SiO2 with an AlHf metal gate
functional: r2SCAN with HSE06 band edges
remark: a learned potential made the glass; doubtful
barrier height Φ_Bp: 5.301 eV

Sn3O4 (No. 14), freestanding sheet, 2-layer
functional: rev-vdW-DF2
energy of cleavage: 0.32 J/m²

Sr4Ti3VO12 (No. 139)
functional: HSE06 hybrid DFT
calculated E_g: 2.18 eV

SrPdP6 (No. 12)
functional: PET-OMat-S (machine-learned potential)
remark: without LO-TO splitting
highest optical phonon frequency at Γ: 463 cm^-1

ordered Sr0.5Ca2.5Mn2GaO8 (No. 6)
functional: HSE06 hybrid DFT
maximum absolute site-projected moment within Mn spheres: 3.11 Bohr magnetons

BeAg2SnTe4 (No. 121)
functional: PET-OMat-S (machine-learned potential)
lowest ω_opt(Γ) (< 0 if imaginary): 42.86 cm^-1
average lattice thermal conductivity at 300 K: 2.099 W/m·K
lattice thermal conductivity perpendicular to the c axis at 300 K: 2.239 W/m·K
lattice thermal conductivity κ_L along c at 300 K: 1.818 W/m·K
average κ_L at 300 K (isotopically pure): 2.115 W/m·K

Rb2BaPuF8 (I-4m2)
functional: r2SCAN meta-GGA
magnetisation μ_0M: 0.21 T

AgScGeSe3 (11-20) (No. 160)
functional: r2SCAN meta-GGA
surface energy: 0.48 J/m²

Ba2CaZn (No. 123)
functional: r2SCAN meta-GGA
imaginary part of the interband dielectric function at 0.5 eV: 45
imaginary part of the interband dielectric function at 0.75 eV: 36
imaginary part of the interband dielectric function at 1 eV: 25
imaginary part of the interband dielectric function at 1.25 eV: 18
imaginary part of the interband dielectric function at 1.5 eV: 16
imaginary part of the interband dielectric function at 2 eV: 7.1

La2NiPt4Ga3 (No. 115)
functional: r2SCAN meta-GGA
average partial charge on lanthanum by Bader partitioning: 1.66 e
average partial charge on nickel by Bader partitioning: 0.01 e
average partial charge on platinum by Bader partitioning: -1.16 e
average partial charge on gallium by Bader partitioning: 0.44 e

Ag2GeS3 (No. 36)
functional: r2SCAN meta-GGA
constant-volume specific heat capacity at 298 K: 0.358 kJ/(kg K)

MnAlB (No. 63), double counting: fixed, bands: pbesol, kelvin: 600
functional: PBEsol+DMFT at 600 K with a fixed double counting
magnetic-ion contribution to the states at the poorer edge of the DMFT gap (0 if there is no gap or a wide band sets it): 0.00 %
DMFT lasting moment m averaged over the Mn sites: 1.10 Bohr magnetons

ordered BaSe0.5S0.5 (No. 166)
functional: r2SCAN+rVV10
B_0: 44 GPa

Fe2NiPd6 (No. 69)
functional: r2SCAN meta-GGA
principal EFG component V_zz at the Fe site: -1.05 ×10²¹ V/m²
Fe quadrupolar asymmetry parameter η_Q: 0.63
principal EFG component V_zz at the Ni site: 0.71 ×10²¹ V/m²
Ni quadrupolar asymmetry parameter η_Q: 1
abs(C_Q) for Ni: 2.77 MHz
position of the highest-frequency peak in the nickel NQR spectrum: 1.60 MHz

rutile MgF2
functional: r2SCAN meta-GGA
E_g (r2SCAN, 300 K): 7.00 eV
experiment: band gap = 12.4 eV (reflectance)

Ca5AgSn4 (P4/mmm)
functional: r2SCAN meta-GGA
n(Ag 4d) per atom summed over filled states: 9.9
Ag 4d-band center vs. E_F (occupied states): -5.11 eV
n(Sn 5s) per atom summed over filled states: 1.7
Sn 5s-band center vs. E_F (occupied states): -7.14 eV
n(Sn 5p) per atom summed over filled states: 3.5
Sn 5p-band center vs. E_F (occupied states): -2.00 eV

K3HgF6 (No. 14)
functional: r2SCAN meta-GGA
valence-band effective DOS at 300 K: 6.7e+20 cm⁻³
energy separation to the next valence band of the same spin: 0.00 eV
energy distance to the opposite-spin VBM: 0.18 eV

CsRhSe2 (No. 164)
functional: DFT (PBEsol)
lowest ω_opt(Γ) (< 0 if imaginary): 54.46 cm^-1

KF·2H2O (No. 26), Cl_O defect, 2a (0, 0.3, 0.29)
functional: r2SCAN+rVV10 with HSE06 band edges
(1+/1-) defect level above the top of the valence band: 4.24 eV
(1+/1-) defect level below the bottom of the conduction band: 3.03 eV

HgSO4 (Pmn21)
functional: optB86b-vdW
mean atomic volume: 13.0 Å³ per atom
experiment: volume = 12.59 Å³/atom (diffraction)

NbCu (No. 194)
functional: HISS
C13: 125.5 GPa
C33: 255.8 GPa
C44: 67.55 GPa
Poisson's ratio from the Hill-averaged bulk and shear moduli: 0.377
polycrystalline longitudinal elastic wave velocity v_l: 5.303 km s⁻¹
speed of sound (shear waves, polycrystal): 2.357 km s⁻¹

ordered Zr0.25Ti0.75N (No. 65)
functional: HSE06 hybrid DFT
calculated E_g: 0.00 eV

Ni3Au4 (No. 139)
functional: PET-OMat-S (machine-learned potential)
C44: 57.93 GPa
Poisson's ratio from the Hill-averaged bulk and shear moduli: 0.410
polycrystalline longitudinal elastic wave velocity v_l: 3.536 km s⁻¹
speed of sound (shear waves, polycrystal): 1.379 km s⁻¹
Θ_D (elastic): 189.4 K

TaV2Ir3Rh3Zn3 (No. 44)
functional: r2SCAN meta-GGA
formation enthalpy: -0.55 eV/atom

Y2Si3Al3 (No. 47)
functional: MACE-MPA-0 (machine-learned potential)
remark: without LO-TO splitting
highest optical phonon frequency at Γ: 272 cm^-1

Sc3MgO (Pm-3m)
functional: r2SCAN meta-GGA
root-mean-square displacement of Sc along one axis at 298 K: 0.078 Å
root-mean-square displacement of Mg along one axis at 298 K: 0.082 Å
root-mean-square displacement of O along one axis at 298 K: 0.078 Å

Pb3SbCl3 (P21/m), 121Sb Mössbauer spectrum
functional: r2SCAN+rVV10
δ(Sb) relative to InSb: 0.36 mm/s
Sb quadrupole coupling constant: 1.63 mm/s
principal EFG component V_zz at the Sb site: -3.71 ×10²¹ V/m²
Sb quadrupolar asymmetry parameter η_Q: 0.76

Zn2Sn2P3Sb (C2)
functional: DFT-LDA
calculated max. energy gap near E_F: 0.226 eV
calculated E_gap (HOMO-LUMO): 0.226 eV

Fm-3m ScSb(100)/P-3m1 BaMg2P2(10-11) junction
functional: r2SCAN+rVV10
remark: this method failed a lab check: work of separation
work of separation: 0.803 J/m²

Ga8Ge (No. 12), Li_Ga defect (next to 8 Ga and 1 Ge), site fraction 1/24
functional: r2SCAN meta-GGA
electronic DOS in a window of about ±0.4 eV centered on the Fermi energy: 0.349 states/eV per atom

K2S3O6 (No. 62)
functional: r2SCAN meta-GGA
DOS effective mass m_d* of the conduction band: 5.3 m_e
effective density of states in the conduction band at 300 K: 3.1e+20 cm⁻³
CB1–CB2 separation: 0.00 eV
hole effective mass: 6.0 m_e
hole density-of-states effective mass: 6.8 m_e
valence-band effective DOS at 300 K: 4.5e+20 cm⁻³

Ba3RhBi (No. 221)
functional: r2SCAN+rVV10
reflectance (λ = 450 nm): 41 %
reflectance (λ = 550 nm): 42 %
reflectance (λ = 633 nm): 42 %
reflectance (λ = 650 nm): 43 %